Simulation summary

Formula  Symmetry  Case  Theory  Remark  Result  lab value
TiCuLaBa2O7  I4mm  -  r²SCAN  -  density 6.44 g/cm³; energy above competing phases 25 meV/atom; cohesive energy 5.87 eV/atom  -
YKS2  R-3m  (0001)-plane biaxial strain: +1.5%  GGA-PBEsol  -  elastic constant C33 70.89 GPa; elastic constant C44 27.85 GPa; mean in-plane stress, positive in tension 1.518 GPa; Poisson's ratio (Hill average) 0.226; longitudinal speed of sound in a polycrystal 5.132 km/s; transverse speed of sound in a polycrystal 3.052 km/s  -
SrLiPo3  P4/nmm  -  r²SCAN+rVV10, for the best-conducting or the mean polarisation  -  energy of the lowest plasmon for the best-conducting or the mean polarisation 2.72 eV  -
Pa2CsS6  Immm  -  r²SCAN+rVV10  the magnetic order is undecided  net moment 0.13 μB/atom  -
gallium(III) oxide (Ga2O3)  Cmc21  -  r²SCAN+rVV10  -  density 4.43 g/cm³; energy above competing phases 134 meV/atom; cohesive energy 4.94 eV/atom  Ga2O3 (C2/m): cohesive energy 4.94 eV per atom (heats of formation); Ga2O3 (α (corundum), R-3c): density 6.4762 g/cm³ (297 K, X-ray density)
Pb2Hg2Pd  P4/mnc  -  r²SCAN  -  volume 25.2 Å³/atom  -
HgPbSeCl2  Cmcm  -  r²SCAN  -  electronic permittivity 6.18; lowest optical vibration at Γ 16 cm⁻¹; highest vibration at Γ, with the longitudinal shift 256 cm⁻¹; mean frequency of the polar vibrations 44 cm⁻¹  -
HgMgS2  R3m  -  DFT-LDA  -  elastic constant C13 45.39 GPa; elastic constant C33 91.26 GPa; elastic constant C44 14.32 GPa; Poisson's ratio (Hill average) 0.380; longitudinal speed of sound in a polycrystal 4.069 km/s; transverse speed of sound in a polycrystal 1.793 km/s  -
AlNiRhTi  P4mm  -  GGA-PBEsol  -  lowest optical phonon at the zone centre (negative if imaginary) 127.1 cm⁻¹  -
NaCl-type cesium bromide  -  -  GGA-PBE  -  volume 50.3 Å³/atom  -
Cu3K3P2  R-3m  -  an optimally tuned hybrid (PBE-based)  -  tuned share of exact exchange at short range 23.3 %; spread of the Wannier function that it's tuned on 3.30 Å²  -
Ti5Te6  C2/m  -  r²SCAN+D4  -  density 6.22 g/cm³; energy above competing phases 63 meV/atom; states at Fermi level 0.47 per eV per atom  -
Rh2Ni4Hf5As6  Cm  -  r²SCAN  -  density 9.82 g/cm³; energy above competing phases 54 meV/atom; cohesive energy 5.45 eV/atom  -
PtCo2Nb  P4/mmm  double counting: fixed, kelvin: 600  PBEsol+DMFT at 600 K with a fixed double counting, paramagnetic  -  paramagnet's gap by DMFT 0.0 eV; mass enhancement by DMFT 1.5; electronic heat capacity coefficient γ by DMFT, per formula unit 16.5 mJ/(mol K²); paramagnet's largest lasting local moment along one axis by DMFT 0.3 μB; largest instantaneous local moment along one axis by DMFT 1.72 μB  -
indium(III) phosphide (InP)  -  [111] axis strained uniaxially by -0.5%  GFN1-xTB (tight binding)  -  volume 26.6 Å³/atom  unstrained InP (F-43m): volume 25.03 Å³/atom (diffraction)
B2 MgPd  -  -  SevenNet-l3i5 (machine-learned potential)  -  bulk modulus 97 GPa  -
zinc dibromide (ZnBr2)  I-42d  -  G0W0@r²SCAN  -  least direct gap by G0W0 from r2SCAN 5.76 eV; excess of the least direct gap over the band gap by G0W0 from r2SCAN 0.00 eV  -
Li14N5  C2  -  a learned potential, on a structure that the potential relaxed and DFT didn't  -  volume by a learned potential, on a structure that it relaxed and DFT didn't 11.58 Å³ per atom; formation energy by a learned potential, on a structure that it relaxed and DFT didn't -0.383 eV per atom; energy above rivals by a learned potential, on a structure that it relaxed and DFT didn't 57 meV per atom  -
MnLiNaS2  P3m1  -  r²SCAN  -  volume 18.9 Å³/atom  -
Mo4NbB2As  I4/mcm  -  r²SCAN+rVV10  -  energy of formation -0.39 eV/atom  -
Sr2TlSbO6  R3  -  HSE  -  calculated band gap 3.32 eV  -
Ni2CaP2  I4/mmm  at the lattice parameters of LaNi2P2  GGA-PBE  -  density of states within about 0.2 eV of the Fermi level 0.476 states/eV per atom  -
GaV5Sb2  I4/mcm  -  r²SCAN  -  volume 16.3 Å³/atom  -
CuSn3SbTe5  R3m  temperature: 300  PET-OMAD, anharmonic (SCPH), at 300 K (on a structure that the potential relaxed and DFT didn't)  -  volume at 300 K by SCPH in a learned potential 29.13 Å³ per atom  -
Mg2SrSb2  P-3m1  -  r²SCAN+rVV10  -  lattice thermal conductivity in its worst direction at 300 K by the Boltzmann equation in r2SCAN 7.79 W/(m K); share of the lattice thermal conductivity that is tunnelling between modes at 300 K by the Boltzmann equation in r2SCAN 1 %; ratio of the best direction's lattice thermal conductivity to the worst's at 300 K by the Boltzmann equation in r2SCAN 1.06; free path beyond which half of the heat is carried at 300 K by the Boltzmann equation in r2SCAN 45.6 nm; mean lattice thermal conductivity with one isotope of each element at 300 K by the Boltzmann equation in r2SCAN 8.26 W/(m K); share of the heat-carrying phonons' scattering that is by four-phonon collisions at 300 K by the Boltzmann equation in r2SCAN 11 %  -
AlB2-type niobium diboride  P6/mmm  +2% biaxial strain in (11-20), no Poisson relaxation  CHGNet 0.3.0 (machine-learned potential)  without LO-TO splitting  top optical phonon 466 cm-1  -
Gd2CuMnO6  P21/c  -  GGA-PBE  -  density 7.67 g/cm³; energy above competing phases 39 meV/atom; cohesive energy 5.72 eV/atom; states at Fermi level 0.10 per eV per atom  -
TiMoP2  P-6m2  -  GGA-PBEsol  -  volume 14.4 Å³/atom  -
PdHfSb  F-43m  -  GGA-PBE  -  volume 21.8 Å³/atom  -
In11Rh2  Pm  -  r²SCAN  -  density 7.46 g/cm³; energy above competing phases 51 meV/atom; cohesive energy 3.06 eV/atom; states at Fermi level 0.42 per eV per atom  -
In3P2As  I-4m2  -  GGA-PBEsol  doubtful: the gap is so narrow that the bands may be inverted  mean electron mass 0.02 m_e  -
Si4Ge3C  P-43m  point defect Al_Si, 1 in every 16 substituted  AM05  doubtful: it includes the strain energy of another functional's geometry  substitution energy 0.17 eV  -